First-principles data

formula; space group; system; method; result; lab value
SrAl2GeO6; C2/c; at 600 K; r2SCAN meta-GGA; "median MFP of heat-carrying phonons 1.6 nm; median vg (heat carriers) 2.6 km s⁻¹; median lifetime of heat-carrying phonons 0.83 ps"; -
B2 RhGa; -; -; RPBE; heat of formation -0.65 eV per atom; formation enthalpy -146 kJ/mol (by direct synthesis calorimetry)
hexagonal Cs₃Mo₂Cl₉; No. 194; -; r2SCAN+U+rVV10; "ratio of bulk modulus to shear modulus 1.78; compressional wave velocity 2.75 km s⁻¹; S-wave velocity VS 1.56 km s⁻¹; average sound velocity 1.73 km s⁻¹; TD 168 K; minimum lattice thermal conductivity 0.34 W m-1 K-1"; -
monoclinic Y₂GaSn₂; No. 12; -; r2SCAN meta-GGA; "Vzz(Ga) 1.16 ×10²¹ V/m²; Ga quadrupolar asymmetry parameter ηQ 0.48; modulus of the gallium nuclear quadrupole coupling e²Qq/h 4.78 MHz; highest pure quadrupole resonance frequency of gallium 2.48 MHz"; -
monoclinic La₄Co₂Sn₅; No. 12; -; r2SCAN meta-GGA; D(EF) with spin-orbit interaction 0.34 per eV per atom; -
orthorhombic MoPt₂; No. 63; -; r2SCAN meta-GGA; "CIELAB lightness 85; redness (a*) -2; b* value 0.00; C* value in CIELAB color space 2"; -
Sc5Ru4Ga; P4/mmm; -; r2SCAN meta-GGA; ρλ along the worst axis 15.6 ×10⁻¹⁶ Ω m²; -
pre-perovskite lead titanate; No. 87; external pressure of 5 GPa; r2SCAN meta-GGA; average electron effective mass 1.07 mₑ; -
tetragonal Co₂NiInC; No. 123; -; r2SCAN meta-GGA; "maximum spin moment within an atomic sphere 1.11 μ_B; mean spin splitting ⟨ΔEs⟩ of the filled bands (topmost 1 eV) 0.196 eV; mean spin splitting ⟨ΔEs⟩ of the empty bands (lowest 1 eV) 0.34 eV; energy difference E_non-AM − EAM between the most stable non-altermagnetic and altermagnetic orders 17 meV per magnetic atom"; -
CeCmV2O8; I-4m2; -; r2SCAN+U shifted to the HSE06 gap; "refractive index perpendicular to the c axis at 589 nm 2.05; real part of the refractive index for E ∥ c at 589 nm 2.24"; -
orthorhombic Hg₂ZnS₃; No. 36; (110)-oriented surface, S-terminated, with HgZnS beneath, from the bulk band edges; r2SCAN meta-GGA; CBM depth below vacuum 5.16 eV; -
tetragonal TmBi₂O₄I; No. 123; -; r2SCAN meta-GGA; "optical permittivity ε_opt 5.92; ionic contribution to the dielectric constant 18.1; refractive index n 2.43; birefringence δ 0.169; sub-bandgap reflectance 0.174; electronic part of the polarisability (αel) 21.6 Å³ per formula unit"; -
tetragonal Y₄AgGa₃; No. 123; -; r2SCAN meta-GGA; "shear modulus μ 37.8 GPa; Young modulus 96.3 GPa; Poisson coefficient 0.28; density 6.05 g/cc; bulk modulus 71.3 GPa; universal elastic anisotropy index 0.67"; -
tetragonal AgZn₂InTe₄; No. 121; (001)-oriented surface; r2SCAN+rVV10; γ_surf 0.47 J/m²; -
monoclinic ZnSnO₂; No. 12; -; r2SCAN meta-GGA; heat of formation -1.39 eV per atom; -
orthorhombic titanium monosulfide (TiS); No. 63; -; RPA@r2SCAN; heat of formation -1.62 eV per atom; TiS (P63/mmc): formation enthalpy -65 kcal/mol (298 K)